{"compound": "Mg(0001)/Y2C3(100) interface", "method": "r2SCAN+rVV10", "separation work [J m⁻²]": 1.22, "shortest interatomic distance across the interface [angstrom]": 2.22, "contact potential difference Φ(Mg) − Φ(Y2C3) [eV]": 0.978}
{"compound": "baddeleyite titanium dioxide", "system": "+1.5% biaxial strain in the (001) plane", "method": "PET-MAD-S 1.6 (machine-learned potential)", "remark": "doubtful", "lowest ω_opt(Γ) (< 0 if imaginary) [cm^-1]": 81.11}
{"compound": "Bi3O4Cl", "space_group": "C2/c", "system": "on the r2SCAN structure", "lab value": "band gap 3.16 eV (powder, optical absorption edge)", "method": "r2SCAN0", "calculated bandgap [eV]": 4.6}
{"compound": "AgAlSeS", "space_group": "I212121", "method": "r²SCAN", "NLO coefficient d_powder [pm/V]": 5.65, "d_max for E(2ω) ∥ E(ω) [pm/V]": 7.73, "Miller's rule coefficient Δ [pm/V]": 0.055}
{"compound": "V4As2N", "space_group": "Pbam", "method": "r²SCAN", "net magnetization [T]": 0.080, "degree of spin polarisation at the Fermi energy [%]": 4}
{"compound": "C15 NbCr2", "system": "at 4.5 GPa", "method": "mBEEF", "near-Fermi-level density of states (DOS, window half-width ≈ 0.2 eV) [states/eV per atom]": 1.068}
{"compound": "La4PtAgAu2", "space_group": "R-3m", "method": "r²SCAN", "real part of the dielectric function at 633 nm": -5.3, "ε2 at 633 nm": 15}
{"compound": "Pt3CuZn2", "space_group": "P4/mmm", "method": "r²SCAN", "bulk elastic modulus [GPa]": 203}
{"compound": "α-quartz SiO2", "space_group": "P3221", "system": "Ge on Si's site next to Sn on Si's site", "method": "HSE", "remark": "the host may rearrange around Ge_Si–Sn_Si(-2); a lower state of Ge_Si–Sn_Si(-2) may be missing", "total magnetisation (charge state -2) [μB]": 0}
{"compound": "Zr2NbC2", "space_group": "C2/m", "method": "r²SCAN", "V/N [A^3/atom]": 15}
{"compound": "Hf2TiO6", "space_group": "P42/mnm", "system": "conduction electrons", "method": "HSE06 + SOC", "maximum PF/τ at room temperature [×10¹⁰ W/(m K² s)]": 35, "maximum PF/τ at 600 K [×10¹⁰ W/(m K² s)]": 43, "maximum PF/τ at 900 K [×10¹⁰ W/(m K² s)]": 39}
{"compound": "magnesium hafnate", "space_group": "R-3", "method": "r²SCAN", "electron mass m* in the basal (ab) plane [m₀]": 2.1, "c-axis electron effective mass [m₀]": 6.7}